Computed values

| compound | space group | system | theory | remark | result | expt. |
|---|---|---|---|---|---|---|
| Ti₃Te₅Se | R3, No. 146 | - | optB88-vdW | - | lowest optical phonon at the zone centre (negative if imaginary) 88.50 cm⁻¹ | - |
| Ba₂Bi₂O₇ | Imma, No. 74 | - | DFT-HSE06 | - | computed least direct gap 1.69 eV; computed band gap with spin-orbit coupling 1.46 eV; computed least direct gap with spin-orbit coupling 1.71 eV | - |
| BaMo₄O₈(PO₄)₂ | I-42m, No. 121 | - | DFT-r2SCAN | - | energy of formation -2.4 eV per atom | - |
| Y₄Pt₃Zn | Pmm2, No. 25 | - | DFT-r2SCAN | - | unscreened plasma energy of free electrons 3.58 eV; least unscreened plasma energy over polarisations 2.34 eV; lowest plasmon 12.31 eV; plasmonic quality −ε1/ε2 at 633 nm 0.48; sunlight absorbed by an opaque piece 40 %; daylight through a 10 nm film 39 % | - |
| FeNiP | I-4m2, No. 119 | - | DFT-r2SCAN | - | field gradient Vzz (Fe) -1.96 ×10²¹ V/m²; field gradient's asymmetry (Fe) 0.00; field gradient Vzz (Ni) 1.01 ×10²¹ V/m²; field gradient's asymmetry (Ni) 0.00; quadrupole coupling size (Ni) 3.96 MHz; highest NQR line (Ni) 1.98 MHz | - |
| amorphous Te-Ge-In (40 at.% Ge and 17 at.% In, balance Te) | - | - | r2SCAN+rVV10 | a learned potential made the glass; this method failed its lab check; its conductivities tend to be low | Allen-Feldman thermal conductivity (100 K) 0.165 W/(m K); Allen-Feldman thermal conductivity (150 K) 0.173 W/(m K); Allen-Feldman thermal conductivity (200 K) 0.176 W/(m K); Allen-Feldman thermal conductivity (250 K) 0.178 W/(m K); Allen-Feldman thermal conductivity (400 K) 0.180 W/(m K); Allen-Feldman thermal conductivity (500 K) 0.180 W/(m K) | - |
| Y₂AuZn₇ | P-4m2, No. 115 | - | DFT-r2SCAN | - | unscreened plasma energy of free electrons 5.96 eV; least unscreened plasma energy over polarisations 5.31 eV; lowest plasmon 12.75 eV; plasmonic quality −ε1/ε2 at 633 nm 1.3; sunlight absorbed by an opaque piece 29 %; daylight through a 10 nm film 47 % | - |
| Pm₂Br₅ | P2₁/m, No. 11 | - | r2SCAN+rVV10 | - | distance to the next valence band of its spin 0.00 eV | - |
| Cu8As2P | Immm | - | DFT-r2SCAN | - | energy of formation 0.1 eV per atom | - |
| SrO₂ (strontium peroxide) | C2/c, No. 15 | - | DFT-PBEsol | - | lowest optical phonon at the zone centre (negative if imaginary) 106.7 cm⁻¹; mean lattice thermal conductivity at 300 K 4.770 W/(m K); mean lattice thermal conductivity at 300 K with a single isotope of each element 4.779 W/(m K) | - |
| LiAg₃O₂ | Ibam, No. 72 | for T = 300 K | DFT-r2SCAN | - | lattice thermal conductivity within one 100 nm grain (a) 1.5 W/(m K); lattice thermal conductivity within one 100 nm grain (b) 1.4 W/(m K); lattice thermal conductivity within one 100 nm grain (c) 3.8 W/(m K) | - |
| BeGeP2 | I-42d | - | PBEsol, with HSE06's band energies | - | acoustic phonons' share of the holes' resistance, to the nearest 5% 20 %; momentum relaxation time of holes 100 fs; hole mobility along c, where the crystal is tetragonal, trigonal or hexagonal 380 cm²/(V s); hole mobility from full matrix elements, along the best axis 430 cm²/(V s); size of the Seebeck coefficient with 10¹⁸ holes per cm³, by that model 420 μV/K; holes' density-of-states mass on HSE06's bands 0.61 mₑ | - |
| GaAsO₃ | Cm, No. 8 | - | DFT-r2SCAN | - | energy above hull 86 meV/atom; cohesive energy 4.44 eV/atom; density 5.13 g/cm³ | - |
| Cu₂HgSiSe₂S₂ | C2, No. 5 | - | DFT-r2SCAN | - | net moment 0.0 μB per atom | - |
| CaIr(BO₃)₂ | R-3, No. 148 | for T = 600 K | DFT-r2SCAN | - | cubic forces at classical thermal displacements percent of harmonic 19; four phonon percent of heat carrying phonons scattering 8; tunnelling percent of conductivity 7 | - |
| Mg₅MnO₆ | C2/m, No. 12 | - | r2SCAN+U | - | shear modulus 119 GPa; Young's modulus 288 GPa; Poisson ratio 0.21; density 3.92 g/cm³; hydrostatic bulk modulus 165 GPa; universal anisotropy index 0.18 | - |
| ordered Mg₀.₄Hg₀.₂Zn₀.₄Te | I-4m2, No. 119 | - | DFT-HSE06 | - | computed smallest direct gap 1.784 eV | - |
| CaRuO₃ (calcium ruthenium trioxide) | R-3, No. 148 | - | DFT-r2SCAN | - | volume 12 Å³ per atom | CaRuO3 (Pnma): volume 11.29 Å³/atom (diffraction) |
| LiZn(SO4)F | Pnma | - | DFT-r2SCAN | - | mean on site force constant (Li) 47 N/m; mean on site force constant (Zn) 164 N/m; mean on site force constant (S) 1255 N/m; mean on site force constant (O) 374 N/m; mean on site force constant (F) 102 N/m | - |
| YNi₂Sn₂ | I4/mmm, No. 139 | - | DFT-r2SCAN | - | electrons per atom (filled shells, Y 4d) 2.1; band centre from the Fermi level (filled shells, Y 4d) -2.22 eV; electrons per atom (filled shells, Ni 3d) 9.0; band centre from the Fermi level (filled shells, Ni 3d) -1.76 eV; electrons per atom (filled shells, Sn 5s) 1.4; band centre from the Fermi level (filled shells, Sn 5s) -8.08 eV | - |
| In2Se5 | Cc | electrons | r2SCAN + spin-orbit coupling | - | Seebeck coefficient at 600 K (doping 1e+18 per cm³) -473 μV/K; Seebeck coefficient at 600 K (doping 1e+19 per cm³) -280 μV/K; Seebeck coefficient at 600 K (doping 1e+20 per cm³) -127 μV/K; Seebeck coefficient at 600 K (doping 1e+21 per cm³) -69 μV/K | - |
| Sc2(SeO3)3 | P63/m | - | DFT-r2SCAN | - | electronic permittivity by r2SCAN 3.23 | - |
| B₂₂P₄S₃ | R-3m, No. 166 | - | DFT-r2SCAN | - | net moment 0.0 μB per atom | - |
| V4GaAl | P4/mmm | - | DFT-r2SCAN | - | field gradient Vzz (Ga) -6.11 ×10²¹ V/m²; field gradient's asymmetry (Ga) 0.00; quadrupole coupling size (Ga) 25.3 MHz; highest NQR line (Ga) 12.6 MHz; field gradient Vzz (Al) -1.86 ×10²¹ V/m²; field gradient's asymmetry (Al) 0.00 | - |
| Rb2AgTaS4 | Fddd | electrons | r2SCAN + spin-orbit coupling | - | Seebeck coefficient at 300 K (doping 1e+18 per cm³) -694 μV/K; Seebeck coefficient at 300 K (doping 1e+19 per cm³) -496 μV/K; Seebeck coefficient at 300 K (doping 1e+20 per cm³) -301 μV/K; Seebeck coefficient at 300 K (doping 1e+21 per cm³) -115 μV/K | - |
| LiW₄Si₉P₁₅ | Cmc2₁, No. 36 | ISPIN = 1 | r2SCAN+rVV10 | - | density 4.47 g/cm³; cohesive energy 4.82 eV/atom | - |
| BaGe₂O₅ (barium digermanate) | Cmce, No. 64 | free holes | r2SCAN + spin-orbit coupling | - | Seebeck coefficient at 600 K (doping 1e+18 per cm³) 737 μV/K; Seebeck coefficient at 600 K (doping 1e+19 per cm³) 539 μV/K; Seebeck coefficient at 600 K (doping 1e+20 per cm³) 341 μV/K; Seebeck coefficient at 600 K (doping 1e+21 per cm³) 147 μV/K | - |
| Pm-3n Nb3Sn(100) on Cmcm CaAg(010) | - | - | r2SCAN+rVV10 | - | work of separation 1.90 J/m²; shortest distance across 2.81 Å; contact potential 0.901 eV | - |
| amorphous InGaZnO4 | - | Ba on In's site, mean over sites, Fermi level at the valence band's top, against bcc Ba and tetragonal In | DFT-r2SCAN | the same calculation in HSE06 failed its lab check; a learned potential made the glass | formation energy (charge 0) -0.21 eV; formation energy (charge -1) 0.12 eV | - |
| AlNbCl8 | Immm | - | r2SCAN+rVV10 | - | volume 27 Å³ per atom | - |
| PrAsS | Pnma | - | r2SCAN + spin-orbit coupling | The undoped crystal's own electrons and holes change the coefficient by 10 μV/K or more up to 10¹⁸ per cm³ at 300 K, up to 10¹⁹ at 600 K and up to 10²⁰ at 900 K, and the second set's often at heavier doping and lower temperature too. Those values, of which some even have their sign reversed, hang on the gap, and on giving electrons and holes the same relaxation time. r2SCAN usually makes a gap too narrow. In the DFT code and without spin-orbit coupling, HSE06 gives these bands a gap of 0.05 eV | undoped Seebeck coefficient (a, 300 K) 58 μV/K; undoped Seebeck coefficient (a, 600 K) -61 μV/K; undoped Seebeck coefficient (a, 900 K) -79 μV/K; undoped Seebeck coefficient (b, 300 K) -84 μV/K; undoped Seebeck coefficient (b, 600 K) -87 μV/K; undoped Seebeck coefficient (b, 900 K) -90 μV/K | - |
| RbLiSO₃·2H₂O | Cm, No. 8 | - | DFT-r2SCAN | - | mean electron mass 1.80 electron masses | - |